Formula, Symmetry, System, Theory, Computed E_gap [eV], experiment
roquesite (copper indium sulfide), -, -, hybrid DFT (HSE06), 1.25, band gap 1.53 eV (chalcopyrite)
SnSiO4, I-4, "+4.5% biaxial strain in the (001) plane, other dimensions held", DFT (PBEsol), 3.23, -
Ga₃KCs₂F₁₂, "R3̄m, No. 166", -, hybrid DFT (HSE06), 8.09, -
CaTlCsBr₆, "P312, No. 149", -, r²SCAN+rVV10, 2.15, -
InFBrI, "R3m, No. 160", -, r²SCAN+rVV10, 1.21, -
Hg₂MgS₃, "Cmc2₁, No. 36", -, evGW@r²SCAN, 1.95, -
CuAg(101), "P4/nmm, No. 129", 8.3 Å film, DFT (PBEsol), 0.00, -
La₆CmO₁₂, "R3̄, No. 148", -, hybrid DFT (HSE06), 1.79, -
RhPuH₄, "Cmcm, No. 63", -, hybrid DFT (HSE06), 0.00, -
Zr₂MgC, "R3̄m, No. 166", -, hybrid DFT (HSE06), 0.00, -
FePS₃ (iron phosphorus trisulfide), "C2/m, No. 12", -, hybrid DFT (HSE06), 2.68, -
wurtzite cadmium sulfide, -, +2.25% shear strain between [0001] and [1-100], DSH, 2.55, unstrained CdS (P63mc): band gap 2.42 eV (bulk)
Ir₅La₂P₃, "Ibam, No. 72", -, DFT (r2SCAN), 0.00, -
CdRh₅, "P4/mmm, No. 123", "+2.4% uniaxial strain along [110], other dimensions held", HSEsol, 0.00, -
ReBa₂O₅, "Pnma, No. 62", -, hybrid DFT (HSE06), 1.42, -
PbHfO3, R3c, -, hybrid DFT (HSE06), 4.11, "PbHfO3 (perovskite, Pbam): band gap 3.4 eV (optical measurement)"
PtNb₂, "I4/mcm, No. 140", at 9 GPa, hybrid DFT (HSE06), 0.00, "PtNb2 (P42/mnm) at ambient pressure: band gap 0 eV (a metal, no gap)"
CrCa₃O₅, "P4/nmm, No. 129", -, r²SCAN+U, 2.08, -
Ga₄Ag₄TeSSe₆, "P1, No. 1", -, DFT (PBEsol), 0.00, -
VWPd4, P4/mmm, "(110) surface, 3.9 Å film", hybrid DFT (HSE06), 0.00, -
SiCF₈, "P4̄3m, No. 215", -, rev-vdW-DF2, 8.04, -
BiCe₂Tl₃Se₆, "C2/m, No. 12", -, hybrid DFT (HSE06), 1.39, -
GeAs2Te4, Pnma, -, hybrid DFT (HSE06), 0.87, -
CoPt₂Mo, "P4/mmm, No. 123", -, LDA+SOC, 0.00, -